DFT results

r2SCAN+U run on MnFeSbO6 (P42nm) finished: formation enthalpy = -1.73 eV/atom
HSE06 run on Ca2Ag2IrO6 (C2/m, No. 12) finished: calculated band gap = 1.34 eV
rSCAN run on SrMg2Au2Si2 (R-3m, No. 166) finished: density of states within about 0.2 eV of the Fermi energy = 0.198 states/eV per atom
r2SCAN run on Nb6MnGa (Pm-3, No. 200) finished: relative change in magnetic moment per unit volumetric strain, (dM/M)/(dV/V) = 1.90, bulk modulus under hydrostatic loading = 162 GPa
r2SCAN run on Mg3Ni2Al (Fd-3m) finished: real part of the relative permittivity at 633 nm = -11, imaginary part of the relative permittivity at 633 nm = 30
r2SCAN run on WFe14Si (Cmmm, No. 65) finished: density of states at the Fermi energy = 0.58 per eV per atom
r2SCAN+rVV10 run on alpha-ZnC2O4·2H2O finished: specific isochoric heat capacity cv at T = 298 K = 0.900 J/(g K)
PBE0-1/3 run on ordered Cd0.6Zn0.4Se0.8Te0.2 (Imm2, No. 44) finished: calculated minimum direct energy gap = 2.439 eV
r2SCAN run on Ba2YAuO6 (Fm-3m) finished: average on-site force constant of Ba = 88 N/m, average on-site force constant of Y = 260 N/m, average on-site force constant of Au = 762 N/m, average on-site force constant of O = 179 N/m
PBEsol run on KNaTe (P4/nmm, No. 129) finished: mean atomic volume = 34.1 Å3/atom; vs lab value: KNaTe (Pnma): volume 33.78 Å³/atom (diffraction)
HSE06+BSE run on InAl2N3 (Imm2, No. 44), (010) biaxial strain, ε = +1% finished: refractive index at λ = 589 nm from the Bethe–Salpeter equation = 2.426
r2SCAN with HSE06 band edges run on GaAs (gallium arsenide), N interstitial defect (N(i)), defect formation energy minimized over growth conditions finished: defect formation enthalpy with the Fermi energy at midgap = 4.07 eV